First-principles data

Zr$_3$Ga$_7$ in C2/m by r2SCAN -> reflectivity at 450 nm 56 %, reflectivity at 550 nm 56 %, reflectivity at 633 nm 55 %, reflectivity at 650 nm 54 %
anti-rutile Ti$_2$N, -2.4% biaxial strain in the (100) plane by HSE06 -> volume 11.8 Å^3/atom [experiment: unstrained Ti2N (P42/mnm): volume 12.37 Å³/atom (diffraction)]
amorphous 61.5SiO$_2$-19.2B$_2$O$_3$-9Al$_2$O$_3$-10.3SrO (mol%) by r2SCAN+rVV10 (remark: a learned potential made the glass) -> isochoric specific heat capacity from harmonic phonons at 100 K 0.275 J/(g K), isochoric specific heat capacity from harmonic phonons at 150 K 0.415 J/(g K), isochoric specific heat capacity from harmonic phonons at 200 K 0.535 J/(g K), isochoric specific heat capacity from harmonic phonons at 250 K 0.636 J/(g K), isochoric specific heat capacity from harmonic phonons at 300 K 0.722 J/(g K), isochoric specific heat capacity from harmonic phonons at 400 K 0.856 J/(g K)
HfTiMoAu in P4mm by PBEsol -> volume 17.1 Å^3/atom
C14H12N2S4 in P21/c by r2SCAN+rVV10 -> volume 11.1 Å^3/atom
MnRu in Pm-3m, (100) surface, ending in Mn over Ru and, on the other side, ending in Ru over Mn by r2SCAN -> surface energy γ̄ (mean of top and bottom surfaces) 2.46 J/m2, mean tensile surface stress τ (in-plane average) 1.9 N/m
ZrNbFe$_2$Ru$_2$Sn$_2$(101) surface in P$\bar{4}$m2 by r2SCAN+rVV10 -> specific surface energy 2.16 J/m2
Zr$_6$CO(10$\bar{1}$4) surface in R32 by r2SCAN -> specific surface energy 1.93 J/m2
HfNiH$_3$ in R$\bar{3}$c by r2SCAN -> formation energy -0.20 eV per atom
Sr$_2$Sb$_2$O$_2$Se$_3$ in C2/m by HSE06 -> electronic part of the relative permittivity (ε$_{el}$) 9.43, index of refraction (n) 3.07, birefringence Δn 1.494, sub-bandgap reflectance 0.259, electronic polarizability 38.0 Å³ per formula unit
Bi2Ge3O9 in P63/m by HSE06 -> theoretical E$_g$^dir 4.53 eV
Sr4Te3 in R-3m, -0.8% uniaxial strain along [1-100] by HSE06 -> theoretical energy gap 0.00 eV
Cr2N in I41/amd by r2SCAN -> maximum local spin magnetic moment μ$_{spin}$ within a sphere 2.40 μ_B, energy by which the best altermagnetic configuration is favored over the best non-altermagnetic one -38 meV per magnetic atom
LiNbPtZn in F$\bar{4}$3m by r2SCAN -> theoretical minimum vertical band gap 0.985 eV
amorphous Ge$_{15}$As$_{11}$Se$_{55}$S$_{19}$ by r2SCAN+rVV10 (remark: a learned potential made the glass; this method failed its lab check; its conductivities tend to be low) -> AF thermal conductivity at 100 K 0.119 W/mK, AF thermal conductivity at 150 K 0.126 W/mK, AF thermal conductivity at 200 K 0.129 W/mK, AF thermal conductivity at 250 K 0.130 W/mK, AF thermal conductivity at 400 K 0.132 W/mK, AF thermal conductivity at 500 K 0.133 W/mK
KLi$_2$OsBr$_8$ in P$\bar{1}$ by r2SCAN+rVV10 -> ΔE$_{hull}$ 73 meV atom⁻¹, E$_{coh}$ per atom 3.01 eV per atom, density 4.15 g/cm³, formation enthalpy with spin-orbit coupling -0.958 eV per atom
NaRa$_2$O$_6$Cl in Fm$\bar{3}$m by r2SCAN+D3(BJ) -> CBM effective mass 0.48 mₑ
NaAg$_2$PuCl$_6$ in R$\bar{3}$ by r2SCAN+rVV10 -> ΔE$_{hull}$ 46 meV atom⁻¹, E$_{coh}$ per atom 3.56 eV per atom, density 4.49 g/cm³, formation enthalpy with spin-orbit coupling -1.644 eV per atom
C14H18Br2N2O2 in P21/c by r2SCAN+rVV10 shifted to the HSE06 gap -> lowest photon energy with direct absorption coefficient α$_{dir}$ ≥ 1 μm⁻¹ 3.73 eV, theoretical onset–gap separation (E$_{onset}$ − E$_{gap}$) 0.01 eV, lowest photon energy with direct absorption coefficient α$_{dir}$ ≥ 10 μm⁻¹ 3.76 eV, absorption coefficient at 589 nm from direct transitions 0.00 per μm, ideal solar conversion efficiency of a 0.5 micron thick PV cell without phonon-assisted absorption 0.5 %
Ir$_6$SiGe in I$\bar{4}$2m by r2SCAN -> N(E) within ~0.2 eV of E$_F$ 0.539 states/eV per atom
W$_2$Ni$_6$SiGe$_3$ in I4mm, on the lattice of W2Ru6SiGe3 by PBEsol -> N(E) within ~0.4 eV of E$_F$ 0.677 states/eV per atom
SrMgIn2Ga in I-4m2 by r2SCAN -> interband contribution to ε$_2$ at 0.5 eV 21, interband contribution to ε$_2$ at 0.75 eV 22, interband contribution to ε$_2$ at 1 eV 29, interband contribution to ε$_2$ at 1.25 eV 25, interband contribution to ε$_2$ at 1.5 eV 29, interband contribution to ε$_2$ at 2 eV 30
MgBe$_2$F$_6$ in I4/mmm by a hybrid's calculation of manganese's light (HSE06 ΔSCF on r2SCAN+U's structure, scaled to measurement) -> E$_{em}$(Mn²⁺) 2.48 eV
rhombohedral Ba$_3$V$_2$O$_8$(01$\bar{1}$2)/tetragonal BaTiO$_3$(110) interface by r2SCAN+rVV10 -> separation work 1.21 J/m2, minimum distance across the interface d$_{min}$ 2.18 angstrom, interface dipole potential step ΔV -0.472 eV